We ran r²SCAN on CaLaFe2O6(010) [Pmn21, No. 31] (terminated by 2 O, with Ca beneath, from the bulk band edges) and found that its VBM depth below vacuum is 5.42 eV.
As measured, C9H10O3 (P21) has a volume of 9.48 Å³/atom (122 K, diffraction). When C9H10O3 [P21] is calculated with r2SCAN+rVV10, the volume is 9.0 Å^3/atom.
We ran r2SCAN+rVV10 on C2H2N4O12 [P21/c] and found that its energy separation ΔE to the next valence band is 0.05 eV.
We ran HSE06+D3 on HfGe2SSe5 [Cm, No. 8] and found that its computed bandgap is 0.76 eV.
When ordered ZrTa0.5Nb0.5Ge [Immm, No. 71] ((001) in-plane biaxial strain of -3%) is calculated with PBEsol, the minimum optical phonon frequency ω_min at the Γ point (imaginary modes negative) is 123.0 cm^-1.
We ran r²SCAN on CaPdN [P42/mmc, No. 131] and found that its Im ε_inter at ħω = 0.5 eV is 21, its Im ε_inter at ħω = 0.75 eV is 10, its Im ε_inter at ħω = 1 eV is 5.0, its Im ε_inter at ħω = 1.25 eV is 3.9, its Im ε_inter at ħω = 1.5 eV is 3.7 and its Im ε_inter at ħω = 2 eV is 4.4.
When hole carriers in SrCaZnBi2 [Cmc21, No. 36] is calculated with HSE06 + SOC, the Seebeck coefficient at room temperature and a carrier concentration of 1e+18 cm⁻³ is -12 μV/K, the Seebeck coefficient at room temperature and a carrier concentration of 1e+19 cm⁻³ is 0 μV/K and the Seebeck coefficient at room temperature and a carrier concentration of 1e+20 cm⁻³ is 47 μV/K.
When As2OS2 [P1, No. 1] (calculated at 300 K) is calculated with r2SCAN+rVV10, the cubic force at classical thermal amplitudes (% of harmonic) is 16, the four-phonon share of heat-carrying phonon scattering in per cent is 16 and the percentage of κ_lat carried by phonon coherences is 8.